Simulation summary

Compound; Symmetry; Case; Method; Result; lab value
Ti6O11(OH)2 (hydrogen hexatitanate); No. 12; calculated at 300 K; DFT (r2SCAN); "lattice thermal conductivity (a) 3.0 W/(m K); lattice thermal conductivity (b) 8.0 W/(m K); lattice thermal conductivity (c) 6.4 W/(m K)"; -
F1 Mn1 O1; No. 12; calculated at 600 K; r2SCAN+U; "lattice thermal conductivity (a) 2.6 W/(m K); lattice thermal conductivity (b) 9.0 W/(m K); lattice thermal conductivity (c) 10 W/(m K)"; -
Ba1 P2 S8 U1; No. 135; calculated at 600 K; r2SCAN+rVV10; "lattice thermal conductivity 0.87 W/(m K); isotopically pure lattice thermal conductivity 0.88 W/(m K); lattice thermal conductivity in 100 nm grains 0.68 W/(m K); lattice thermal diffusivity 0.56 mm²/s; isochoric heat capacity 1.57 MJ/(m³ K); heat capacity weighted anharmonic linewidth percent of frequency 4.7"; -
eta-uranium(VI) oxide; -; calculated at 300 K; DFT (r2SCAN); "lattice thermal conductivity 3.5 W/(m K); isotopically pure lattice thermal conductivity 3.5 W/(m K); lattice thermal conductivity in 100 nm grains 2.7 W/(m K); lattice thermal diffusivity 1.4 mm²/s; isochoric heat capacity 2.44 MJ/(m³ K); heat capacity weighted anharmonic linewidth percent of frequency 2.4"; -
Mn2 O5 Sr2; No. 55; calculated at 300 K; r2SCAN+U; "lattice thermal conductivity 5.0 W/(m K); isotopically pure lattice thermal conductivity 5.1 W/(m K); lattice thermal conductivity in 100 nm grains 3.9 W/(m K); lattice thermal diffusivity 1.9 mm²/s; isochoric heat capacity 2.67 MJ/(m³ K); heat capacity weighted anharmonic linewidth percent of frequency 2.1"; -
orthorhombic beryllium silicon nitride; No. 33; calculated at 600 K; DFT (r2SCAN); "lattice thermal conductivity 53 W/(m K); isotopically pure lattice thermal conductivity 53 W/(m K); lattice thermal conductivity in 100 nm grains 33 W/(m K); lattice thermal diffusivity 13 mm²/s; isochoric heat capacity 4.07 MJ/(m³ K); heat capacity weighted anharmonic linewidth percent of frequency 0.49"; -
Hf2 La2 O5 S2; No. 139; calculated at 600 K; DFT (r2SCAN); "lattice thermal conductivity 4.6 W/(m K); isotopically pure lattice thermal conductivity 4.6 W/(m K); lattice thermal conductivity in 100 nm grains 3.4 W/(m K); lattice thermal diffusivity 2.1 mm²/s; isochoric heat capacity 2.21 MJ/(m³ K); heat capacity weighted anharmonic linewidth percent of frequency 3.9"; -
α-PbO2-type SnO2; Pbcn; at 300 K; DFT (r2SCAN); "lattice thermal conductivity (a) 27 W/(m K); lattice thermal conductivity (b) 25 W/(m K); lattice thermal conductivity (c) 31 W/(m K)"; "SnO2 (P42/mnm): thermal conductivity = 98 W/(m K) (along c, 300 K); SnO2 (rutile, P42/mnm): thermal conductivity = 55 W/(m K) (in the basal plane)"